revPBE predicts that rhombohedral Ba<sub>2</sub>N (space group No. 166) (+2.25% shear strain between [11-20] and [0001]) has a density of states within about 0.2 eV of the Fermi energy of 0.513 states/eV per atom, a Fermi-surface average of v<sub>F</sub> of 3.216 10⁵ m/s, a total energy per atom referenced to zero strain of 0.198 meV/atom and a shear stress τ of 0.089 GPa.

DFT-PBEsol predicts that half-Heusler MgNiSb (space group F-43m) has a density of states within about 0.2 eV of the Fermi energy of 0.474 states/eV per atom, a Fermi-surface average of v<sub>F</sub> of 6.858 10⁵ m/s, a G<sub>H</sub> of 48.34 GPa, a Young's modulus (Voigt–Reuss–Hill average) of 123.6 GPa, an elastic modulus C<sub>11</sub> of 160.5 GPa and an elastic modulus C<sub>12</sub> of 59.56 GPa.

DFT-PBEsol predicts that tetragonal TiAgNiAl (space group No. 99) has a density of states within about 0.2 eV of the Fermi energy of 0.891 states/eV per atom, a Fermi-surface average of v<sub>F</sub> of 3.555 10⁵ m/s, a spin polarisation in the vicinity of the Fermi level of 2.55 %, a maximum local spin moment of 0.256 μ_B, a direction-averaged Drude plasma frequency of 5.272 eV and a Drude plasma frequency for light polarized in the basal plane of 5.754 eV.

r2SCAN+D3(BJ) gives the (11-20) face of silver subfluoride (Ag<sub>2</sub>F) (7.4 Å film) a density of states within about 0.2 eV of the Fermi energy of 0.135 states/eV per atom.

DFT-r2SCAN gives hcp La (space group P63/mmc) (at 2 GPa) a density of states within about 0.2 eV of the Fermi energy of 1.679 states/eV per atom, a direction-averaged Drude plasma frequency of 5.130 eV, a Drude plasma frequency for light polarized in the basal plane of 4.868 eV, a c-axis Drude plasma frequency of 5.616 eV, a ρ<sub>0λ</sub> averaged over transport directions of 9.362 10⁻¹⁶ Ω m² and a ρ<sub>0λ</sub> within the basal plane of 10.74 10⁻¹⁶ Ω m².

DFT-PBEsol gives HfNbCSi (space group P4/mmm) a density of states within about 0.2 eV of the Fermi energy of 0.418 states/eV per atom, a Fermi-surface average of v<sub>F</sub> of 5.083 10⁵ m/s, a G<sub>H</sub> of 106.3 GPa, a Young's modulus (Voigt–Reuss–Hill average) of 267.1 GPa, an elastic modulus C<sub>11</sub> of 307.9 GPa and an elastic modulus C<sub>12</sub> of 156.9 GPa.

DFT (LDA) predicts that hexagonal TaNb<sub>2</sub>N<sub>3</sub> (space group No. 189) (on the lattice of TaW2N3) has a density of states within about 0.2 eV of the Fermi energy of 0.085 states/eV per atom.

DFT (LDA) gives cubic Li<sub>2</sub>RhAl (space group No. 216) a density of states within about 0.2 eV of the Fermi energy of 0.323 states/eV per atom and a Fermi-surface average of v<sub>F</sub> of 7.906 10⁵ m/s.

DFT-r2SCAN predicts that WC-type WN has a density of states within about 0.2 eV of the Fermi energy of 0.491 states/eV per atom and a Fermi-surface average of v<sub>F</sub> of 7.315 10⁵ m/s.

DFT-PBEsol gives Ti2TaNbN4 (space group R3m) (+0.8% biaxial strain in the (0001) plane) a density of states within about 0.2 eV of the Fermi energy of 0.434 states/eV per atom, a total energy per atom referenced to zero strain of 1.677 meV/atom and a half-trace of the in-plane stress tensor (compression negative) of 3.447 GPa.

DFT-PBEsol gives Zr3CN2 (space group I4/mmm) a density of states within about 0.2 eV of the Fermi energy of 0.270 states/eV per atom, a G<sub>H</sub> of 174.6 GPa, a Young's modulus (Voigt–Reuss–Hill average) of 427.4 GPa, an elastic modulus C<sub>11</sub> of 483.2 GPa, an elastic modulus C<sub>12</sub> of 188.1 GPa and an elastic modulus C<sub>13</sub> of 110.7 GPa.

AM05 predicts that B2 AgCd has a density of states within about 0.2 eV of the Fermi energy of 0.246 states/eV per atom and a Fermi-surface average of v<sub>F</sub> of 14.80 10⁵ m/s.

DFT-PBEsol gives cubic Hf (space group No. 225) a density of states within about 0.2 eV of the Fermi energy of 1.419 states/eV per atom, a Fermi-surface average of v<sub>F</sub> of 4.817 10⁵ m/s, a G<sub>H</sub> of 49.10 GPa, a Young's modulus (Voigt–Reuss–Hill average) of 128.0 GPa, an energy relative to hcp of 70.00 meV/atom and a Poisson's ratio (Voigt–Reuss–Hill average) of 0.304. Experimentally, Hf (P63/mmc) has a shear modulus of 55.8 GPa (single crystal, Hill average of measured single-crystal constants) and a Young's modulus of 141 GPa (97.0 wt% Hf, 2.8 wt% Zr). Experimentally, Hf (hcp, P63/mmc) has a Poisson's ratio of 0.26.

r2SCAN+SOC predicts that tetragonal ordered MoZr<sub>0.5</sub>Ti<sub>0.5</sub>N<sub>2</sub> (space group No. 99) has a density of states within about 0.2 eV of the Fermi energy of 0.607 states/eV per atom.

DFT-PBE gives alpha-MoB<sub>2</sub> (space group No. 191) (at 20 GPa) a density of states within about 0.2 eV of the Fermi energy of 0.462 states/eV per atom and a Fermi-surface average of v<sub>F</sub> of 6.817 10⁵ m/s.

DFT (LDA) gives Heusler LuPd<sub>2</sub>In (space group No. 225) a density of states within about 0.2 eV of the Fermi energy of 0.451 states/eV per atom and a Fermi-surface average of v<sub>F</sub> of 7.391 10⁵ m/s.

WC predicts that WTi3Si2Ge2 (space group Pmm2) has a density of states within about 0.2 eV of the Fermi energy of 0.517 states/eV per atom.

DFT-PBEsol predicts that cubic W<sub>7</sub>Nb (space group No. 200) (remark: doubtful) has a density of states within about 0.2 eV of the Fermi energy of 0.510 states/eV per atom.

vdW-DF-cx predicts that tetragonal ordered Ta<sub>0.5</sub>Nb<sub>0.5</sub>C (space group No. 123) has a density of states within about 0.2 eV of the Fermi energy of 0.340 states/eV per atom and a Fermi-surface average of v<sub>F</sub> of 8.591 10⁵ m/s.

DFT-PBEsol gives hexagonal ScAuGe (space group No. 186) (+1% biaxial strain in the (0001) plane, other dimensions held) (remark: doubtful) a density of states within about 0.2 eV of the Fermi energy of 0.185 states/eV per atom.

DFT-PBE predicts that Ta3Ru2Al (space group P4/mmm) has a density of states within about 0.2 eV of the Fermi energy of 0.690 states/eV per atom.

DFT-PBEsol predicts that trigonal Zr<sub>3</sub>MoAl<sub>2</sub>N<sub>2</sub> (space group No. 156) has a density of states within about 0.2 eV of the Fermi energy of 0.382 states/eV per atom.

DFT-PBE predicts that AgCuAu2Sn2 (space group Immm) has a density of states within about 0.2 eV of the Fermi energy of 0.360 states/eV per atom.

optB88-vdW predicts that rock-salt LaS (space group No. 225) (-2% biaxial strain in the (001) plane) has a density of states within about 0.2 eV of the Fermi energy of 0.471 states/eV per atom, a Fermi-surface average of v<sub>F</sub> of 8.426 10⁵ m/s, a total energy per atom referenced to zero strain of 15.22 meV/atom and a half-trace of the in-plane stress tensor (compression negative) of -5.059 GPa.